First-principles data

- cubic LiLa₃Se₄ [Pm3̄m]: r²SCAN+rVV10 atomic volume 27.3 Å3/atom
- rhombohedral EuPaO₄ [R3̄m]: DFT-r2SCAN atomic volume 13.3 Å3/atom
- tetragonal TaIn₂ [P4/mmm]: MACE-MPA-0 (machine-learned potential) atomic volume 21.5 Å3/atom
- tetragonal CuO [P4₂/mmc], +4.5% (100) biaxial strain: vdW-DF-cx atomic volume 11.4 Å3/atom [measured: unstrained CuO (C2/c): volume = 10.11 Å³/atom (diffraction)]
- trigonal ordered In₀.₂₅Ga₀.₇₅P [P3m1]: DFT (LDA) atomic volume 21.0 Å3/atom
- rhombohedral Pt₆SnPb₅ [R32]: DFT-r2SCAN atomic volume 22.0 Å3/atom
- cubic ZrB₁₂ [Fm3̄m], +2.4% (111) biaxial strain: DFT-HSE06 atomic volume 8.0 Å3/atom [measured: unstrained ZrB12 (Fm-3m): volume = 7.82 Å³/atom (293 K, diffraction)]
- tetragonal YLuH₄ [P4/mmm], 1/1 superlattice: optB88-vdW atomic volume 10.9 Å3/atom